First-principles data

formula; symmetry; case; functional; remark; work function φ [eV]; experiment
intermetallic Ti2Ta; No. 191; (10-11)-oriented surface, 11.3 Å film; MGGAC; doubtful: a label or description may not fit the structure that was computed; 4.61; -
Mg4SnSb; P4/mmm; (101) surface, 7.8 Å film; DFT-PBEsol; doubtful; 3.66; -
titanium tantalum oxide (TiTaO4); No. 65; (110)-oriented surface, terminated by O over Ta; DFT-r2SCAN; -; 3.79; -
La3Sn; Pm-3m; (111) surface; DFT-r2SCAN; -; 3.09; -
Sc7AsS5; No. 63; (010)-oriented surface, terminated by As over 2 S and 2 Sc; DFT-r2SCAN; -; 4.46; -
intermetallic ScZr4Os5; No. 83; (310)-oriented surface; DFT-r2SCAN; -; 4.32; -
vanadium oxide (VO); No. 129; (100)-oriented surface, 4.2 Å film; r2SCAN+D3(BJ); -; 3.52; -
Hf3Te; I-4; (110) surface, 7.9 Å film; DFT-r2SCAN; -; 3.83; -
β-MoSi2; No. 180; (10-10)-oriented surface, terminated by 2 Si over Si; DFT-r2SCAN; -; 4.67; MoSi2 (I4/mmm): work function 4.73 eV
intermetallic Mn4Ir3Ga; No. 119; (114)-oriented surface; DFT-r2SCAN; -; 4.75; -
thorium iridium antimonide (ThIrSb3); No. 57; (101)-oriented surface; DFT-r2SCAN; -; 4.28; -
YPt2Zn4; P42/mnm; (100) surface; DFT-r2SCAN; -; 3.41; -
scandium rhodium gallium germanide (Sc3RhGa3Ge2); No. 189; (11-20)-oriented surface, terminated by 2 Ga over RhGe2; DFT-r2SCAN; -; 4.49; -
FeCo8; I4/mmm; (301) surface; DFT-r2SCAN; -; 4.88; -
intermetallic Ti3Ga; No. 59; (100)-oriented surface, 9.2 Å film; DFT-PBEsol; -; 4.39; -
intermetallic Co2Al3; No. 166; (10-11)-oriented surface, 9.4 Å film; HSE12; -; 4.22; -
1T-TiTe2; No. 164; two-dimensional crystal, 3 layers; rev-vdW-DF2; -; 5.09; TiTe2 (1T-CdI2 type, P-3m1): work function 5.5 eV ((001) face, very-low-energy electron diffraction)
intermetallic FePd5; No. 65; (110)-oriented surface, terminated by Pd over Pd and Pd; DFT-r2SCAN; -; 4.75; -
manganese boride (Mn2B5); No. 194; (10-11)-oriented surface, no spin; DFT-PBEsol; -; 5.04; -
niobium platinum silicide (NbPtSi); No. 62; (010)-oriented surface, 7.6 Å film; r2SCAN+SOC; -; 4.61; -
scandium arsenide (Sc4As3); No. 62; (101)-oriented surface; r2SCAN+rVV10; -; 3.42; -
calcium niobium boride (CaNbB4); -; (11-20) slab, about 8 Å thick, with Sr for the outermost Ca; DFT-r2SCAN; -; 2.91; -
intermetallic Hf3Nb2Ga3; No. 193; (0001)-oriented surface; DFT-r2SCAN; -; 3.64; -
LaYAuZn; P4mm; (110) surface, 5.1 Å film; DFT-PBEsol; -; 3.05; -
TiCr3Al2C2; P3m1; (10-11) surface, ending in Al over Cr and C; DFT-r2SCAN; -; 4.47; -
Sc3Sb2S; No. 164; (10-13)-oriented surface; DFT-r2SCAN; -; 3.64; -
Sc4Ge2O; No. 139; (100)-oriented surface, 10.3 Å film; vdW-DF3-opt1; -; 3.47; -
Pr5GeSi2; No. 140; (001)-oriented surface, terminated by half a layer of Ge over 2 Pr; DFT-r2SCAN; -; 3.22; -
intermetallic Co7Al3; No. 12; (31-2)-oriented surface; DFT-r2SCAN; -; 4.85; -
intermetallic NiIr; No. 141; (101)-oriented surface, terminated by Ni over Ir; DFT-r2SCAN; -; 4.89; -
YIn2Sn; P4/mmm; (221) surface; DFT-r2SCAN; -; 3.92; -
BaRhIn2; -; (001) film, about 8 Å thick; DFT-r2SCAN; -; 3.64; -